- L12 PdCu3: optB88-vdW lattice constant a 3.718 Å; vs measured: a = 3.662 Å (α', ordered Cu3Au type)
- MnCo4 (I4/m): r²SCAN lattice constant a 5.551 Å, lattice constant c 3.716 Å, density 8.432 g/cm³, mean distance to the nearest neighbour 2.431 Å, shortest distance between two atoms 2.410 Å
- CaSc2ZrO6 (R3), at 7.5 GPa: r²SCAN lattice constant a 5.420 Å, lattice constant c 14.12 Å, density 4.399 g/cm³, mean distance to the nearest neighbour 2.058 Å, shortest distance from O to its first shell of neighbours 2.014 Å, longest distance from O to its first shell of neighbours 2.434 Å
- BaPtAs2O8 (P-3), Mo_As defect, 1 of 6 replaced: r²SCAN lattice constant a 5.023 Å, lattice constant c 7.864 Å, mean distance from the doped site to its 4 nearest neighbours 1.787 Å, change in volume per atom 1.829 %
- Ti6MoCu (I4/mmm): r²SCAN lattice constant a 4.321 Å, lattice constant c 13.77 Å
- Hf2TaS4Se2 (P-3m1), As_S defect (site 2 of 2), 1 of 16 replaced: r2SCAN+D3(BJ) lattice constant a 3.582 Å, lattice constant c 17.90 Å, mean distance from the doped site to its 3 nearest neighbours 2.652 Å, change in volume per atom -0.578 %
- Ga5AlAs3Sb3 (Pm), Ge_Ga defect (site 3 of 5), 1 of 10 replaced: PBEsol lattice constant a 7.264 Å, lattice constant b 4.196 Å, lattice constant c 10.24 Å, mean distance from the doped site to its 4 nearest neighbours 2.606 Å, change in volume per atom 1.080 %
- HfCu4Al (F-43m), Ni_Cu defect, 1 of 16 replaced: r²SCAN lattice constant a 6.869 Å, mean distance from the doped site to its 6 nearest neighbours 2.436 Å, change in volume per atom -0.523 %
- Sr2Cu3O5 (Cmmm), C substituting for O (site 1 of 3), 10% C: r²SCAN lattice constant a 3.762 Å, lattice constant b 20.80 Å, lattice constant c 3.507 Å, mean distance from the doped site to its 2 nearest neighbours 1.826 Å, change in volume per atom 4.375 %
- Mg4PdZn2 (R-3m), Pb_Mg defect (7-fold site), 1 of 16 replaced: r²SCAN lattice constant a 4.567 Å, lattice constant c 21.92 Å, mean distance from the doped site to its 7 nearest neighbours 2.891 Å, change in volume per atom 2.150 %
- Hf3ZrS7Se (Pm), Pt_Hf defect (site 2 of 3), 1 of 6 replaced: r2SCAN+D3(BJ) lattice constant a 6.290 Å, lattice constant b 3.633 Å, lattice constant c 11.79 Å, mean distance from the doped site to its 6 nearest neighbours 2.441 Å, change in volume per atom -1.836 %
- GaAl2C (R-3m): r²SCAN lattice constant a 3.111 Å, lattice constant c 20.97 Å, density 3.846 g/cm³, mean distance to the nearest neighbour 2.168 Å
- Y3PdCu2 (P4/mmm): r²SCAN lattice constant a 3.474 Å, lattice constant c 10.45 Å, density 6.586 g/cm³, mean distance to the nearest neighbour 3.009 Å, shortest distance between two atoms 3.006 Å
- MgSc2Au4In, (11-20) film, about 12 Å thick ({110} on the underlying cubic axes): PBEsol lattice constant a 8.129 Å, lattice constant b 8.160 Å, mean distance to the nearest neighbour 2.801 Å, height between the outermost atoms 9.581 Å
- Mn6O (P-31m), ε_[11-20] = -2.25%, uniaxial: r²SCAN lattice constant a 4.533 Å, lattice constant c 3.942 Å, density 8.309 g/cm³, mean distance to the nearest neighbour 1.935 Å, shortest distance from O to its first shell of neighbours 1.923 Å, longest distance from O to its first shell of neighbours 1.945 Å
- Hf2Co12Si7 (P-6), Ir_Co defect (4-fold site), 1 of 24 replaced: r²SCAN lattice constant a 8.989 Å, lattice constant c 3.551 Å, mean distance from the doped site to its 4 nearest neighbours 2.343 Å, change in volume per atom 1.186 %
- ZrCo4Pd (F-43m): r²SCAN lattice constant a 6.802 Å
- Na2TiNi2S4 (P-1), Co substituting for Ni, 1 in 6: PBEsol lattice constant a 3.489 Å, lattice constant b 6.730 Å, lattice constant c 6.887 Å, mean distance from the doped site to its 6 nearest neighbours 2.304 Å, change in volume per atom 0.173 %
- PbS2 (Pa-3): HSE06 lattice constant a 6.937 Å, density 5.398 g/cm³, mean distance to the nearest neighbour 2.379 Å, shortest distance between two atoms 2.073 Å
- NaBO2 (Cc): r²SCAN (remark: doubtful: two programs disagree under PBEsol) lattice constant a 3.964 Å
- K3Sc3Se2STe3 (Cm): r²SCAN lattice constant a 7.120 Å, lattice constant b 12.33 Å, lattice constant c 8.180 Å, density 3.987 g/cm³, mean distance to the nearest neighbour 2.889 Å, β of the conventional cell 106.9 °
- MgGeAs2 (I-42d), at 3 GPa: HSE06 lattice constant a 5.892 Å, lattice constant c 10.88 Å, density 4.338 g/cm³, mean distance to the nearest neighbour 2.448 Å, shortest distance from Mg to its first shell of neighbours 2.576 Å, longest distance from Mg to its first shell of neighbours 2.576 Å
- rhombohedral WS2: HSE06+D3 lattice constant a 3.144 Å, lattice constant c 18.93 Å, density 7.622 g/cm³, mean distance to the nearest neighbour 2.391 Å, shortest distance from S to its first shell of neighbours 2.391 Å, longest distance from S to its first shell of neighbours 2.391 Å; vs measured: a = 3.16, c = 18.45 Å (3R), density = 7.73 g/cm³ (3R)
- LuMoO4Cl (P-1): HSE06 lattice constant a 5.922 Å, lattice constant b 6.444 Å, lattice constant c 6.896 Å, density 5.190 g/cm³, mean distance to the nearest neighbour 1.952 Å, shortest distance between two atoms 1.733 Å; vs measured: a = 5.914, c = 6.814 Å (on the paper's own axes)
- Pd2Ga (Pnma): HSEsol lattice constant a 5.496 Å, lattice constant b 4.019 Å, lattice constant c 7.707 Å; vs measured: a = 5.493, b = 4.064, c = 7.814 Å (diffraction, on the paper's own axes)
- Mg6ZnAl (C2/m), Sn_Zn defect, 1 of 4 replaced: r²SCAN lattice constant a 6.136 Å, lattice constant b 6.160 Å, lattice constant c 9.245 Å, mean distance from the doped site to its 12 nearest neighbours 3.062 Å, change in volume per atom 1.936 %
- Ti4Zr2C5 (R-3m): r²SCAN lattice constant a 3.464 Å, lattice constant c 40.51 Å
- ordered GaP0.75Sb0.25 (P1), Si_Sb defect, 1 of 4 replaced: r²SCAN lattice constant a 3.893 Å, lattice constant b 6.862 Å, lattice constant c 6.895 Å, mean distance from the doped site to its 4 nearest neighbours 2.386 Å, change in volume per atom -1.936 %
- Cd3Hg2STe4 (Imm2): r²SCAN lattice constant a 4.561 Å, lattice constant b 4.563 Å, lattice constant c 31.86 Å, density 6.416 g/cm³, mean distance to the nearest neighbour 2.763 Å
- VFe2Al (P4/mmm): r²SCAN lattice constant a 2.839 Å, lattice constant c 5.662 Å, density 6.900 g/cm³, mean distance to the nearest neighbour 2.438 Å
- SrPdS2O (Cmcm): r²SCAN lattice constant a 5.152 Å, lattice constant b 12.04 Å, lattice constant c 6.036 Å, density 4.864 g/cm³, mean distance to the nearest neighbour 2.240 Å
- Sr4BiTe2Br (I4/mmm): HSE06 lattice constant a 6.666 Å, lattice constant c 13.51 Å, density 4.950 g/cm³, mean distance to the nearest neighbour 3.306 Å, shortest distance between two atoms 3.259 Å